DFT results

crystal, symmetry, observed, method, result
monoclinic C₈H₈Br₂N₄O₂Re, "C2/c, No. 15", -, HSE06 hybrid DFT, sizes of the largest moments within atomic spheres (Re) 0.36 μB
monoclinic Rb₃(SeO₄)₂, "C2, No. 5", -, HSE06 hybrid DFT, sizes of the largest moments within atomic spheres (O) 0.39 μB
monoclinic Ta₁₂O₂₉(PO₄), "C2, No. 5", -, HSE06 hybrid DFT, sizes of the largest moments within atomic spheres (O) 0.44 μB
orthorhombic Cu₂AlF₆, "Pnnm, No. 58", -, HSE06 hybrid DFT, sizes of the largest moments within atomic spheres (Cu) 0.44 μB
monoclinic MgMnF₄, "C2/c, No. 15", -, HSE06 hybrid DFT, sizes of the largest moments within atomic spheres (Mn) 4.29 μB
rhombohedral Cs₄CaNi₃F₁₂, "R-3m, No. 166", -, HSE06 hybrid DFT, sizes of the largest moments within atomic spheres (Ni) 1.76 μB
hexagonal RbNiH₃, "P6₃/mmc, No. 194", -, HSE06 hybrid DFT, sizes of the largest moments within atomic spheres (Ni) 1.10 μB
monoclinic CuSeO₃, "P2₁/c, No. 14", "CuSeO3 (monoclinic, P21/c): ordered moment = 0.46 μB (for Cu, 1.5 K, neutron diffraction)", HSE06 hybrid DFT, sizes of the largest moments within atomic spheres (Cu) 0.75 μB
triclinic MgFeV(P₂O₇)₂, "P1, No. 1", -, HSE06 hybrid DFT, sizes of the largest moments within atomic spheres (Fe) 4.05 μB; sizes of the largest moments within atomic spheres (V) 1.51 μB
CoGaBrCl4, P-1, -, HSE06 hybrid DFT, sizes of the largest moments within atomic spheres (Co) 2.61 μB
tetragonal SrCuMg₃₀O₃₂, "P4/mmm, No. 123", -, HSE06 hybrid DFT, sizes of the largest moments within atomic spheres (Cu) 0.74 μB
triclinic CoFe₃V₂(PO₄)₆, "P1, No. 1", -, HSE06 hybrid DFT, sizes of the largest moments within atomic spheres (Fe) 4.01 μB; sizes of the largest moments within atomic spheres (Co) 3.09 μB; sizes of the largest moments within atomic spheres (V) 1.59 μB; sizes of the largest moments within atomic spheres (O) 0.12 μB
trigonal K₂Fe₂O(BO₃)₂, "P321, No. 150", -, HSE06 hybrid DFT, sizes of the largest moments within atomic spheres (Fe) 3.75 μB; sizes of the largest moments within atomic spheres (O) 0.10 μB
Na5TeO6, C2/m, -, HSE06 hybrid DFT, sizes of the largest moments within atomic spheres (O) 0.28 μB
orthorhombic CsAgAlF₆, "Pnma, No. 62", -, HSE06 hybrid DFT, sizes of the largest moments within atomic spheres (Ag) 0.62 μB
monoclinic NaRhF₅, "C2/c, No. 15", -, HSE06 hybrid DFT, sizes of the largest moments within atomic spheres (Rh) 0.59 μB